Calculated properties

compound & symmetry & system & theory & mean atomic volume at 300 K by SCPH with a machine-learned force field (MLFF) [Å³ per atom] & SCPH vibrational entropy S_vib at 300 K (MLIP) [J/(mol K)] & experiment \\
\hline
CsAsF6 & R-3 & temperature: 300 & PET-MAD, anharmonic (SCPH), at 300 K, on a structure that the potential relaxed and DFT didn't & 17.60 & 224.0 & - \\
YPt2Al & P63/mmc & temperature: 300 & PET-MAD, anharmonic (SCPH), at 300 K, on a structure that the potential relaxed and DFT didn't & 18.96 & 147.6 & - \\
Ba2TeF2 & I4/mmm & temperature: 300 & PET-OMAD, anharmonic (SCPH), at 300 K, on a structure that the potential relaxed and DFT didn't & 26.54 & 198.0 & - \\
KZnSb & P4/nmm & temperature: 300 & PET-OMat, anharmonic (SCPH), at 300 K, on a structure that the potential relaxed and DFT didn't & 30.69 & 136.8 & KZnSb (P63/mmc): volume = 31.24 Å³/atom (diffraction) \\
Si & Fd-3m & temperature: 300 & PET-OMAD, anharmonic (SCPH), at 300 K, on a structure that the potential relaxed and DFT didn't & 20.16 & 20.2 & Si (Ia-3): volume = 18.26 Å³/atom (diffraction); Si (cubic, Fd-3m): standard entropy = 4.5 cal/(mol K) \\
Be4TeO7 & F-43m & temperature: 300 & PET-MAD, anharmonic (SCPH), at 300 K, on a structure that the potential relaxed and DFT didn't & 9.24 & 119 & volume = 9.06 Å³/atom (diffraction) \\
HfW3O8 & P3m1 & temperature: 300 & PET-MAD, anharmonic (SCPH), at 300 K, on a structure that the potential relaxed and DFT didn't & 11.66 & 209 & - \\
CaCuBr3 & R-3c & temperature: 300 & PET-OMAD, anharmonic (SCPH), at 300 K (on a structure that the potential relaxed and DFT didn't) & 28.77 & 233.5 & - \\